Calculated properties

CuRhO2 in R-3m by PBEsol → volume per atom 10.0 Å3/atom [lab value: volume = 11.71 Å³/atom (diffraction)]
GdB12 in Fm-3m by r2SCAN → volume per atom 8.1 Å3/atom
LaReRuSi2 in I-4m2, tetragonal by r2SCAN → volume per atom 18.2 Å3/atom
Ac2BiO2Sb in P-4m2, tetragonal by r2SCAN+rVV10 → volume per atom 26.7 Å3/atom
RuCoPtSi6 in Imm2, +1.5% biaxial strain in the (100) plane by PBE → volume per atom 14.8 Å3/atom
HgK2Te2 in Ibam, orthorhombic by r2SCAN+rVV10 → volume per atom 37.6 Å3/atom
Ba3Bi2La in Cmcm, orthorhombic by PBE → volume per atom 43.0 Å3/atom
Cs2BaSnF6 in R3 by r2SCAN → volume per atom 22.4 Å3/atom
H2Mn2V in C2/m, monoclinic by r2SCAN → volume per atom 9.1 Å3/atom
thallium(III) iodate (Tl(IO3)3) in R-3, rhombohedral by r2SCAN+rVV10 → volume per atom 15.2 Å3/atom
Li2TlBO3 in C2/m by r2SCAN → volume per atom 15.4 Å3/atom
C2K2Pd in P-3m1, trigonal by r2SCAN → volume per atom 23.8 Å3/atom